r2SCANh run on wurtzite-derived Zn2PN3 finished: computed minimum direct energy gap = 4.76 eV, theoretical density = 5.43 g/cm3, energy above the convex hull of competing phases = -208 meV atom⁻¹
r2SCAN run on Y2Cr4Al3C3 in C2/c finished: DOS(EF) = 0.40 per eV per atom
r2SCAN run on Ga1 Ge2 Pt7 in I4/mmm, tetragonal finished: real part ε1 of the complex permittivity for 633 nm light = -0.35, imaginary dielectric function ε2(633 nm) = 28
r2SCAN run on MgIn6Sn2 in P-3m1 finished: Drude plasma frequency = 5.61 eV, rms Fermi velocity ⟨v_F²⟩^(1/2) = 9.57 ×10⁵ m/s, ρλ = 16.6 ×10⁻¹⁶ Ω m², min. plasma freq. = 3.63 eV, maximum plasma frequency = 6.38 eV, product of resistivity and electron mean free path along the most favourable axis = 13.4 ×10⁻¹⁶ Ω m²
r2SCAN run on Hf1 Pd4 Sc3 in R-3m, rhombohedral finished: Sc 3d PDOS at EF (states/eV/Sc atom) = 0.72, Hf 5d PDOS at EF (states/eV/Hf atom) = 0.85, Pd 4d PDOS at EF (states/eV/Pd atom) = 0.19
r2SCAN run on L21 MnCo2Ge, (001)-plane biaxial strain: +1.6% finished: computed energy band gap = 0.00 eV [measured: unstrained MnCo2Ge (L21 Heusler, Fm-3m): band gap 0 eV (metallic, no gap)]
r2SCAN run on BaMg5Au3 in Cmcm finished: principal component of the electric field gradient at the barium site = -3.44 ×10²¹ V/m², size of the Ba NMR quadrupolar coupling CQ = 19.6 MHz, highest Ba NQR frequency = 9.85 MHz
r2SCAN+rVV10 run on Fm-3m LiF(100) on R-3m KDyS2(10-14) finished: W_sep = 0.459 J/m^2, shortest nearest-neighbor distance across the interface = 2.38 Å, potential step due to the interface dipole = -0.796 eV
r2SCAN run on YHfRh in C2/m finished: computed energy band gap = 0.00 eV
TASK run on Pb1 S3 Sr2 in Immm, orthorhombic finished: hole effective mass mh* harmonically averaged over directions = 0.507 m0
MS-B86bl run on Pb1 Pt2 Sn1 in P-6m2, hexagonal finished: volume per atom = 21.0 Å³ per atom
MS-B86bl run on N1 Y5 in R-3m, rhombohedral finished: N(E) within ~0.4 eV of EF = 1.102 states/eV per atom